Simulation summary

LaPd in P63/mmc, no. 194 was studied in r2SCAN, where its density of states N(E) averaged over approximately EF ± 0.2 eV equals 0.671 states/eV per atom and its average Fermi velocity equals 4.522 10⁵ m/s.

NbRuIrCu in Pmmm, no. 47 was studied in vdW-DF, where its density of states N(E) averaged over approximately EF ± 0.2 eV equals 0.986 states/eV per atom and its average Fermi velocity equals 2.731 10⁵ m/s.

2H-TaSe2 (+1.6% uniaxial strain along [1-100], other dimensions held) was studied in TM, where its density of states N(E) averaged over approximately EF ± 0.2 eV equals 0.814 states/eV per atom.

PtRh4 in I4/m was studied in PBEsol, where its density of states N(E) averaged over approximately EF ± 0.2 eV equals 1.410 states/eV per atom, its shear modulus (VRH average) equals 160.8 GPa, its Young's modulus E in the Hill approximation equals 408.3 GPa, its elastic modulus C11 equals 484.4 GPa, its elastic modulus C12 equals 186.9 GPa and its elastic modulus C13 equals 214.5 GPa.

Within LDA, Mg4AgGa5(101) in P4/mmm, no. 123 (6.0 Å film) (remark: doubtful) is found to have a density of states N(E) averaged over approximately EF ± 0.2 eV of 0.315 states/eV per atom.

Within LDA, zinc-blende MnN in F-43m is found to have a density of states N(E) averaged over approximately EF ± 0.2 eV of 0.640 states/eV per atom and an average Fermi velocity of 1.480 10⁵ m/s.

VMoNbS6 in Cm (-1% biaxial strain in the (001) plane) was studied in MGGAC, where its density of states N(E) averaged over approximately EF ± 0.2 eV equals 0.297 states/eV per atom.

Sb2Ga2SSe5 in P-3m1, no. 164 was studied in HSE12, where its density of states N(E) averaged over approximately EF ± 0.2 eV equals 0.075 states/eV per atom.

Nb2WMo3 in Cmm2, no. 35 was studied in revTPSS, where its density of states N(E) averaged over approximately EF ± 0.2 eV equals 0.575 states/eV per atom.

Within LAK, Ti2TaOs in P4/mmm is found to have a density of states N(E) averaged over approximately EF ± 0.2 eV of 0.858 states/eV per atom and an average Fermi velocity of 3.791 10⁵ m/s.

RuO2 in P42/mnm was studied in r2SCAN, where its density of states N(E) averaged over approximately EF ± 0.2 eV equals 0.507 states/eV per atom, its orientationally averaged unscreened plasma frequency equals 3.395 eV, its intraband plasma energy for polarisation parallel to the basal plane equals 3.450 eV, its free-carrier plasma energy in the c direction equals 3.281 eV, its orientationally averaged ρλ figure of merit equals 14.25 10⁻¹⁶ Ω m² and its basal-plane resistivity scaling figure of merit (ρ0λ) equals 13.88 10⁻¹⁶ Ω m². As measured, it has a plasma energy of 5.22 eV (Drude term of Drude-Lorentz fit, bulk) and a plasma energy of 3.16 eV (in the basal plane, for light polarised along a, at 10 K and at room temperature, from optical reflectivity, on a single crystal).

Pt3In in I4/mmm, no. 139 (+0.8% uniaxial strain along [110]) was studied in r²SCAN+D3(BJ)-ATM+SOC, where its density of states N(E) averaged over approximately EF ± 0.2 eV equals 0.772 states/eV per atom and its average Fermi velocity equals 3.238 10⁵ m/s.

MgSnSi2Sb4 in I-4, no. 82 was studied in TASK, where its density of states N(E) averaged over approximately EF ± 0.2 eV equals 0.148 states/eV per atom.

Within r2SCAN, the (11-20) surface of Ti2VMoC4 in R3m (7.5 Å film) is found to have a density of states N(E) averaged over approximately EF ± 0.2 eV of 0.391 states/eV per atom.

Within revTPSS, Ga5Bi2AsSb2 in I-4m2, no. 119 is found to have a density of states N(E) averaged over approximately EF ± 0.2 eV of 0.038 states/eV per atom.

Within PBEsol, Zr4Te5S in C2/m, no. 12 (+1.5% biaxial strain in the (010) plane) (remark: doubtful) is found to have a density of states N(E) averaged over approximately EF ± 0.2 eV of 0.358 states/eV per atom.